Simulation summary

According to r2SCAN meta-GGA, the Ca-La-Ag-Al compound CaLa$_2$Ag$_2$Al$_7$ [R-3m] has an unscreened plasma frequency of 4.05 eV, a Fermi-surface rms average of v$_F$ of 5.56 ×10⁵ m/s, a ρ$_{0λ}$ product of 17.6 ×10⁻¹⁶ Ω m², a min. plasma freq. of 3.53 eV, a plasma frequency along the direction where it is highest of 4.29 eV and an electrical resistivity times electron mean free path (ρ·λ) for transport along the best axis of 15.1 ×10⁻¹⁶ Ω m².
At the r2SCAN meta-GGA level, the Ti-Ru-Rh compound Ti$_6$RuRh$_5$ [Immm] shows a ruthenium electric field gradient (V$_{zz}$) of -2.47 ×10²¹ V/m², an asymmetry parameter of the electric field gradient at Ru of 0.22, a Ru quadrupolar coupling magnitude of 27.5 MHz and a max. NQR freq. (Ru) of 8.16 MHz.
According to r2SCAN meta-GGA, Pa$_4$AmO$_{10}$ (protactinium americium oxide) [R-3m] has a D(E$_F$) of 0.50 per eV per atom.
According to r2SCAN meta-GGA, Ba6O5F [C2/m] has a 5p orbital population per Ba atom (occupied states) of 5.8, an E$_F$-referenced center of mass of the occupied Ba 5p partial DOS of -14.12 eV, a 2p orbital population per O atom (occupied states) of 5.3, an E$_F$-referenced center of mass of the occupied O 2p partial DOS of -3.96 eV, a 2p orbital population per F atom (occupied states) of 5.7 and an E$_F$-referenced center of mass of the occupied F 2p partial DOS of -7.69 eV.
At the r2SCAN meta-GGA level, the La-Au-Ga compound LaAuGa$_3$ [I4mm] shows a mean atoms-in-molecules (AIM) basin volume for La of 22.8 Å3, a mean atoms-in-molecules (AIM) basin volume for Au of 25.9 Å3 and a mean atoms-in-molecules (AIM) basin volume for Ga of 18.0 Å3.
According to r²SCAN+U, O7 Si2 Ti1 Y1 [C2] (T/K = 600) has a percentage ratio of third-order to harmonic forces under classical thermal sampling of 19, a % of heat-carrying phonon scattering from 4ph processes of 10 and a percentage of κ$_{lat}$ carried by phonon coherences of 16.
According to r2SCAN meta-GGA, Ba3 F3 N1 [P2$_1$/m] has an energy separation ΔE to the next valence band of 0.00 eV.
At the r2SCAN meta-GGA level, Ba$_2$SrF$_8$ (barium strontium fluoride) [C2/m] shows a barium electric field gradient (V$_{zz}$) of 8.39 ×10²¹ V/m², an asymmetry parameter of the electric field gradient at Ba of 0.25, a Ba quadrupolar coupling magnitude of 47.9 MHz, a max. NQR freq. (Ba) of 24.2 MHz, a strontium electric field gradient (V$_{zz}$) of -4.63 ×10²¹ V/m² and an asymmetry parameter of the electric field gradient at Sr of 0.84.
At the r²SCAN+SOC level, n-type carriers in ordered Cd$_{0.25}$Zn$_{0.75}$S [P-43m] shows a Seebeck coefficient at room temperature and a carrier concentration of 1e+18 cm⁻³ of -281 μV K⁻¹, a Seebeck coefficient at room temperature and a carrier concentration of 1e+19 cm⁻³ of -112 μV K⁻¹ and a Seebeck coefficient at room temperature and a carrier concentration of 1e+20 cm⁻³ of -30 μV K⁻¹.
According to r²SCAN+rVV10, AgZr$_4$Se$_8$ (silver zirconium selenide) [R-3m] has a D(E$_F$) of 0.38 per eV per atom.
At the r²SCANh level, antifluorite Na$_2$Te shows a mean atomic volume of 32.1 A^3/atom. When Na2Te (Fm-3m) is measured, the volume is 32.42 Å³/atom (diffraction).
According to DFT (PBEsol), ordered Hf$_{0.5}$Zr$_{0.5}$OSe [Pmm2] has a computed energy band gap of 0.65 eV.